First-principles data

BaF2 (P63/mmc) | PBE0 | net magnetic moment μ 0.00 μB/atom
AcS (Fm-3m) | DFT-r2SCAN | net magnetic moment μ 0.00 μB/atom
LiAu2In (Fm-3m) | DFT-r2SCAN | net magnetic moment μ 0.00 μB/atom
Sr3Ge2N2 (P21/m) | r2SCAN+rVV10 | net magnetic moment μ 0.00 μB/atom
PmMg15Pb8 (F-43m) | DFT-r2SCAN (remark: 4f moments left out) | net magnetic moment μ 0.00 μB/atom
AgInP2Se6 (R3) | vdW-DF-cx | net magnetic moment μ 0.00 μB/atom
AgGaSeS (Pna21) | DFT-PBE | net magnetic moment μ 0.00 μB/atom
Ca5Pd2 (C2/c) | DFT-r2SCAN | net magnetic moment μ 0.00 μB/atom
SrSbO2Cl (Cmmm) | r2SCAN+rVV10 | net magnetic moment μ 0.00 μB/atom
IrSnAs (P21/c) | DFT-HSE06 | net magnetic moment μ 0.00 μB/atom
NiAl (P4/mmm), using the TiAl cell parameters | vdW-DF | net magnetic moment μ 0.00 μB/atom
SrSiF6 (R-3) | DFT-r2SCAN | net magnetic moment μ 0.00 μB/atom
Sr7Tl6I2 (I4/mmm) | r2SCAN+rVV10 | net magnetic moment μ 0.00 μB/atom
SnGeSe3 (Cmc21) | DFT-r2SCAN | net magnetic moment μ 0.00 μB/atom
Li2Al2Si3O10 (P-1) | DFT-r2SCAN | net magnetic moment μ 0.00 μB/atom
ZrFe6Ga6 (Immm) | DFT-r2SCAN | net magnetic moment μ 1.07 μB/atom
GaB2P3O12 (C2) | DFT-r2SCAN | net magnetic moment μ 0.00 μB/atom
RbMgF3 (P63/mmc) | r2SCAN+rVV10 | net magnetic moment μ 0.00 μB/atom
CaLaTc4Si4 (P4/nmm) | DFT-r2SCAN (remark: the magnetic order is undecided) | net magnetic moment μ 0.06 μB/atom
B2 ErMg | DFT-PBE (remark: 4f moments left out) | net magnetic moment μ 0.00 μB/atom
Al2Te5 (C2/m) | optB86b-vdW | net magnetic moment μ 0.00 μB/atom
KP2 (R-3m) | DFT-r2SCAN | net magnetic moment μ 0.00 μB/atom
LiRhPdGe (Pnma) | DFT-r2SCAN | net magnetic moment μ 0.00 μB/atom
ZrZn2 (P6/mmm) | DFT-r2SCAN | net magnetic moment μ 0.00 μB/atom; vs lab value: ZrZn2 (Fd-3m): saturation moment per atom 0.05667 μB (quoted from earlier work)
Li2Th(CN2)3 (P3112) | DFT-r2SCAN | net magnetic moment μ 0.00 μB/atom
YAuSiH (P-3m1) | DFT-r2SCAN | net magnetic moment μ 0.00 μB/atom
LiBeSi (P63/mmc) | DFT-PBEsol | net magnetic moment μ 0.00 μB/atom
TiCuP (Pnma) | DFT-r2SCAN | net magnetic moment μ 0.00 μB/atom
NdPdSb2 (P4/nmm) | r2SCAN+rVV10 (remark: 4f moments left out) | net magnetic moment μ 0.00 μB/atom
Ba2Mg3GeSb2 (P63/mmc) | DFT-r2SCAN | net magnetic moment μ 0.00 μB/atom
SmNb17O44 (I-4) | DFT-r2SCAN (remark: 4f moments left out) | net magnetic moment μ 0.00 μB/atom
LaBiO3 (P21/c) | DFT-r2SCAN | net magnetic moment μ 0.00 μB/atom